Simulation summary

r²SCAN run on Rb4Sr(O2)3 (space group P-6) finished: calculated energy band gap = 2.5 eV
GGA-PBE run on NaCl (common salt) (space group P4_2/mnm) finished: theoretical density = 1.52 g/cc, E_compound − E_competing phases = 66 meV per atom, atomization energy per atom = 3.04 eV/atom; vs measured: NaCl (Fm-3m): cohesive energy = 3.2 eV per atom (single crystal, from experimental ionic cohesive energy, ionization energy and electron affinity); NaCl (halite, Fm-3m): density = 2.17 g/cm³ (from specific gravity)
r²SCAN run on face-centered cubic elemental lithium finished: ρ(300 K) = 9 micro-ohm cm; vs measured: Li (bcc, Im-3m): resistivity = 9.35 μΩ cm (295 K)
HSE run on Ca2P2Se6 (space group P2_1/c) finished: calculated energy band gap = 3.1 eV
r2SCAN+rVV10 run on Mg2PbI6 (space group P-31m) finished: theoretical density = 5.01 g/cc, E_compound − E_competing phases = 15 meV per atom, atomization energy per atom = 2.76 eV/atom
PET-OMat-S (machine-learned potential) run on Tl2Ru (space group I4_1/amd) finished: lowest optical phonon frequency at Γ (imaginary shown as negative) = -27.01 cm^-1
optB86b-vdW run on bcc metallic silver finished: atomic volume = 17 A^3/atom; vs measured: Ag (Fm-3m): volume = 16.87 Å³/atom (diffraction)
r2SCAN, harmonic run on RbNaMg2F6 (space group R3), element: Na finished: single-axis r.m.s. atomic displacement √⟨u²⟩ of Na at T = 298 K (r2SCAN meta-GGA) = 0.193 Å